Experiments find that Pd3V (D022, I4/mmm, 8 atoms per cell) has a unit cell volume of 114.7 Å³.
Experiments find that SnTe (NaCl type, Fm-3m, 8 atoms per cell, 300 K, Sn-saturated) has a unit cell volume of 253.3 Å³.
Experiments find that Sr3Ti2O7 (I4/mmm, 24 atoms per cell, powder, 300 K, X-ray diffraction) has a unit cell volume of 309.2 Å³.
Experiment gives Rb2GeO3 (P21/c, Z = 12, diffraction) a unit cell volume of 1420 Å³.